First-principles data

optB86b-vdW run on tetragonal PdCs2H4 [P42/mnm] finished: V/N = 23.5 Å^3/atom
DFT (r2SCAN) run on rhombohedral Zn2Ca2BaGe2 [R-3m] finished: V/N = 25.0 Å^3/atom
DFT (PBEsol) run on triclinic Mo10Ag6O33 [P-1] (remark: it relaxed far from the starting structure) finished: V/N = 13.7 Å^3/atom [experiment: volume = 13.71 Å³/atom (diffraction)]
r2SCAN+D3(BJ) run on orthorhombic C7H9N [Fdd2] finished: V/N = 9.0 Å^3/atom [experiment: volume = 9.48 Å³/atom (120 K, diffraction)]
rVV10 run on monoclinic HgLiBr3 [C2/m] finished: V/N = 29.2 Å^3/atom
DFT (r2SCAN) run on tetragonal Au2PdMg [P4/mmm] finished: V/N = 16.4 Å^3/atom
r2SCAN+rVV10 run on triclinic ZrIn3F7 [P1] finished: V/N = 17.5 Å^3/atom
DFT (r2SCAN) run on tetragonal Ni4Ca2Sb3As [P-4m2] finished: V/N = 18.9 Å^3/atom
PET-OMAD-S+D3(BJ) (machine-learned potential) run on rhombohedral Tl2SrO2 [R-3m] finished: V/N = 19.3 Å^3/atom
DFT (r2SCAN) run on La3Ag3Al8 [Immm] finished: V/N = 21.1 Å^3/atom
DFT (r2SCAN) run on cubic InY3N [Pm-3m] finished: V/N = 22.2 Å^3/atom
r2SCAN+D3(BJ) run on ScMo5 [C2/m], at 12 GPa finished: V/N = 15.2 Å^3/atom
DFT (LDA) run on monoclinic GaHg2CuTe3S [Cm] finished: V/N = 27.5 Å^3/atom
hybrid DFT (HSE06) run on cubic Al7Ti [Fm-3m] finished: V/N = 16.0 Å^3/atom
DFT (r2SCAN) run on BaB6 [Pm-3m] finished: V/N = 11.1 Å^3/atom [experiment: volume = 11.11 Å³/atom (diffraction)]
AM05 run on tetragonal Pd4Fe [I4/m], moments aligned in the same direction finished: V/N = 14.0 Å^3/atom
r2SCANh run on tetragonal AcSBr [P4/nmm], ε_[001] = +1.2%, uniaxial finished: V/N = 32.2 Å^3/atom
DFT (r2SCAN) run on tetragonal AuAg2SiS4 [I-42m] finished: V/N = 21.5 Å^3/atom
DFT (r2SCAN) run on triclinic TmCs3F6 [P-1] finished: V/N = 23.3 Å^3/atom
PET-MAD-S 1.6 (machine-learned potential) run on tetragonal SrTiO3 [I4/mcm], +1% uniaxial strain along [100] finished: V/N = 12.0 Å^3/atom [experiment: unstrained SrTiO3 (I4/mcm): volume = 11.84 Å³/atom (diffraction)]
DFT (r2SCAN) run on trigonal GaIn6YN8 [P3m1] finished: V/N = 15.4 Å^3/atom
r2SCAN+U run on tetragonal FeZnSi4O10 [P4/ncc] finished: V/N = 12.1 Å^3/atom
DFT (PBEsol) run on tetragonal HfCrCN [I-4m2], superlattice with 1/1 periodicity finished: V/N = 10.3 Å^3/atom
DFT (PBEsol) run on hexagonal Ta2Hf [P-62m] finished: V/N = 19.1 Å^3/atom